Computed values

InAlCrF6 in C2 was studied in r2SCAN+U, where its effective density of states in the valence band at 300 K equals 1.2e+21 cm^-3, its VB1–VB2 splitting in the spin channel of the VBM equals 0.88 eV and its energy offset to the valence-band maximum of the other spin channel equals 1.66 eV.
La6MoO12 in R-3 (300 K) was studied in DFT (r2SCAN), where its κ_L,a equals 2.8 W/m·K, its κ_L along b equals 2.8 W/m·K and its c-axis phonon thermal conductivity k_ph equals 3.7 W/m·K.
Within r2SCAN+U, CaSc2VO6 in P1 is found to have an elastic stiffness C44 of 73.9 GPa, an elastic stiffness C55 of 69.6 GPa, an elastic stiffness C66 of 76.0 GPa, an elastic stiffness C14 of 6.3 GPa, an elastic stiffness C15 of -14.0 GPa and an elastic stiffness C16 of 1.3 GPa.
A15 Nb3Sn was studied in DFT (r2SCAN), where its a-axis length equals 5.303 Å, its crystallographic density D_x equals 8.853 g/cc, its ⟨d_NN⟩ equals 2.730 Å, its smallest first-neighbour distance of niobium equals 2.651 Å and its maximum first-shell Nb–neighbour separation r_max equals 3.247 Å. Experimentally, it has a = 5.29 Å (X-ray diffraction) and a density of 8.92 g/cm³.
Within DFT (r2SCAN), La3NiPt2In3 in P-62m is found to have an a-axis plasma energy of 2.8 eV and a Drude plasma energy ħω_p in the c direction of 4.0 eV.
the As2Se3 (010)/BaTiF6 (01-12) heterojunction was studied in r2SCAN+rVV10 with HSE06 band edges, where its valence band discontinuity ΔE_v (positive if higher in As2Se3) equals 4.60 eV and its conduction band discontinuity ΔE_c (positive if higher in As2Se3) equals -0.0704 eV.
Within DFT (r2SCAN), B migration by the interstitial mechanism in GeO2 in P3121 (α-quartz, charge +3) (remark: r2SCAN's barrier changed by +0.32 eV from the smaller supercell to the larger, so it may not be converged in the cell's size) is found to have a ΔE_m ([0 0 1] direction) of 0.91 eV and an upper limit on E_mig for 3D diffusion of 1.19 eV.
V3WMo8 in Immm was studied in DFT (r2SCAN), where its vanadium 3d density of states at the Fermi energy per eV per vanadium atom equals 0.67, its tungsten 5d density of states at the Fermi energy per eV per tungsten atom equals 0.36 and its molybdenum 4d density of states at the Fermi energy per eV per molybdenum atom equals 0.37.
Within DFT (r2SCAN), Ti2Co3Al in R-3m is found to have a bulk modulus B_0 of 199 GPa.
Within B3LYP, Re2P in Pnma is found to have an a-axis length of 5.553 Å, a length of lattice vector b of 2.981 Å and a c-axis length of 10.185 Å. In the lab, it shows a = 5.54, b = 2.939, c = 10.04 Å (diffraction, on the paper's own axes).
Within DFT (r2SCAN), the (100) surface of FeSi-type RuSi in P213 is found to have a work function φ of 4.6 eV.
the As2Se3 (010)/InP (100) heterojunction, fit 2 was studied in r2SCAN+rVV10 with HSE06 band edges, where its valence band discontinuity ΔE_v (positive if higher in As2Se3) equals -0.779 eV and its conduction band discontinuity ΔE_c (positive if higher in As2Se3) equals -0.197 eV.
BaSe2S in P-42_1m was studied in r2SCAN+rVV10 and r2SCAN (remark: signs depend on the cell's orientation), where its piezo coefficient d14 equals -12.2 pC/N and its piezo coefficient d36 equals -9.6 pC/N.
PtIn8O8 in Fm-3m was studied in r2SCAN + spin-orbit coupling (remark: The undoped crystal's own electrons and holes change the coefficient by 10 μV/K or more up to 10¹⁸ per cm³ at 900 K, and the second set's often at heavier doping and lower temperature too. Those values hang on the gap, and on giving electrons and holes the same relaxation time. r2SCAN usually makes a gap too narrow. HSE06 gives these bands a gap of 1.66 eV), where its intrinsic carrier concentration at 900 K equals 1.3e+17 cm^-3.
Within DFT (r2SCAN), Ba3Mg4In2 in C2/m is found to have an average Bader volume of Ba of 32.5 Å³, an average Bader volume of Mg of 25.9 Å³ and an average Bader volume of In of 56.3 Å³.
Within r2SCAN+rVV10, SnSbSe4 in C2/m is found to have a real part of the dielectric constant at a wavelength of 633 nm of 10 and an optical dielectric constant (imaginary part, 633 nm) of 3.6.
marcasite-type OsP2 (600 K) was studied in DFT (r2SCAN), where its κ_L equals 18 W/m·K, its lattice thermal conductivity without isotope scattering equals 18 W/m·K, its phonon thermal conductivity for a grain size of 100 nm equals 10 W/m·K, its lattice thermal diffusivity (D_lat) equals 6.8 mm²/s, its isochoric heat capacity per unit volume equals 2.66 MJ/(m³ K) and its heat-capacity-weighted anharmonic phonon linewidth as a percentage of frequency equals 1.1.
Within r2SCAN+rVV10 with HSE06 band edges, a vacant Se site (Va(Se)) in YMgAlSe4 in Imma (Wyck. 8i, x/a = 0.24, y/b = 0.25, z/c = 1.0) (remark: further charges may be stable) is found to have a transition level ε(+1/+2) measured from the VBM of 1.31 eV, a transition level ε(+1/+2) measured down from the CBM of 0.09 eV, a transition level ε(0/+1) measured from the VBM of 1.37 eV and a transition level ε(0/+1) measured down from the CBM of 0.02 eV.
A 2D form of Mg2MnCl6 in C2/m (number of layers: 1) was studied in r2SCAN+rVV10, where its energy of cleavage equals 0.2 J/m2.
Within DFT (r2SCAN), La3Pd5 in P-62m is found to have a main component V_zz of the EFG tensor at La of -6.68 ×10²¹ V/m², a η of the EFG at La of 0.35, an absolute value of the nuclear quadrupole coupling constant of lanthanum of 33.3 MHz and a highest pure quadrupole resonance frequency of lanthanum of 7.04 MHz.
Within DFT (r2SCAN), MgZrAl in P-62m is found to have a g(E_F) of 0.58 per eV per atom.
Within r2SCAN+U, CsNa2PuCl6 in R3 is found to have a computed E_gap of 2.0 eV.
Within r2SCAN+rVV10, Ba3Au4Sb2 in C2/m is found to have a main component V_zz of the EFG tensor at Sb of -24.3 ×10²¹ V/m², a η of the EFG at Sb of 0.33, an absolute value of the nuclear quadrupole coupling constant of antimony of 319 MHz and a highest pure quadrupole resonance frequency of antimony of 93.9 MHz.
NbPd6Ga in P4/mmm was studied in DFT (r2SCAN), where its avg. Im ε_inter for λ from 800 to 2500 nm equals 42.